Simulation summary

Crystal & Space group & Case & expt. & Functional & Remark & Result \\
\hline
Ba$_{2}$GeSiO$_{6}$ & Cm & - & - & r2SCAN+rVV10 & - & computed E$_{gap}$ 4.28 eV \\
B2 MgAu & Pm$\bar{3}$m & uniaxial strain ε = -2.4% along [001] & - & EAM (force field) & - & frequency of the lowest Γ-point optical mode (negative values denote imaginary frequencies) 246.0 cm⁻¹ \\
Mn$_{2}$AlTe$_{4}$ & I$\bar{4}$ & - & - & r2SCAN meta-GGA & - & calculated density 4.80 g/cm³; energy above the convex hull of competing phases 76 meV per atom; cohesive energy per atom 3.20 eV atom⁻¹; DOS(E$_{F}$) 0.39 per eV per atom \\
PtS & P42/mmc & - & - & PBEsol on HSE06 bands+SOC & - & μ$_{n}$ (directional avg., T = 300 K) 388.1 cm² V⁻¹ s⁻¹; ab-plane electron mobility μ$_{e}$ at T = 300 K 262.5 cm² V⁻¹ s⁻¹; electron mobility μ$_{e}$ in the c direction at 300 K 639.3 cm² V⁻¹ s⁻¹; average electron mobility in the strained plane at 300 K 262.5 cm² V⁻¹ s⁻¹; electron mobility perpendicular to the strained plane at 300 K 639.3 cm² V⁻¹ s⁻¹ \\
LiTlTe & Pnma & - & - & r2SCAN meta-GGA & - & high-frequency dielectric constant 10.61 \\
Y$_{2}$B & R$\bar{3}$m & - & - & DFT (PBEsol) & - & average DOS within approximately ±0.2 eV of the Fermi level 1.786 states/eV per atom; average electron speed at the Fermi level 1.805 10⁵ m/s; intraband plasma frequency ω$_{p}$ (isotropic average) 3.216 eV; unscreened plasma energy in the basal plane 3.531 eV; intraband plasma energy for polarisation parallel to the c axis 2.467 eV; mean ρ$_{0}$ × λ over crystal directions 10.34 10⁻¹⁶ Ω m² \\
Pt$_{5}$HgSe & P4/mmm & - & - & r2SCAN+rVV10, from the Fermi surface & - & average plasma frequency ω$_{p}$ 3.47 eV \\
Nowotny–Juza LiCdN & - & - & - & DFT (PBEsol) & without LO-TO splitting & ω$_{max}$(Γ) 337 cm⁻¹ \\
K$_{2}$NiF$_{6}$ & Fm$\bar{3}$m & - & - & HSE06 hybrid DFT & - & computed E$_{gap}$ 4.74 eV \\
Lu$_{3}$InS$_{6}$ & Fdd2 & - & - & r2SCAN meta-GGA & - & calculated density 5.80 g/cm³; energy above the convex hull of competing phases 51 meV per atom; cohesive energy per atom 5.20 eV atom⁻¹ \\
CaSn$_{3}$F$_{8}$ & Ia$\bar{3}$ & - & - & r2SCAN+rVV10 & - & calculated density 4.32 g/cm³; energy above the convex hull of competing phases 23 meV per atom; cohesive energy per atom 4.53 eV atom⁻¹ \\
VO$_{2}$(ClO$_{2}$) & P2$_{1}$ & - & - & r2SCAN+rVV10 & without LO-TO splitting & ω$_{max}$(Γ) 959 cm⁻¹ \\
body-centered cubic Li & - & (001) biaxial strain, ε = -3% & - & WC & - & basal-plane ρλ 9.375 10⁻¹⁶ Ω m²; product of resistivity and electron mean free path along the c direction 9.399 10⁻¹⁶ Ω m²; strain energy E$_{s}$ 0.053 meV per atom; mean in-plane stress σ$_{∥}$ (positive = tensile) 0.070 GPa \\
B2 NiAl & Pm$\bar{3}$m & - & volume 11.96 Å³/atom (diffraction) & PET-OMAD-S (machine-learned potential) & - & mean atomic volume 11.7 Å^3/atom \\
AgCuIn & F$\bar{4}$3m & - & - & revPBE & - & mean atomic volume 20.7 Å^3/atom \\
CsNaTiSe$_{3}$ & Cmcm & - & - & r2SCAN+rVV10 & - & computed min. direct gap 1.27 eV \\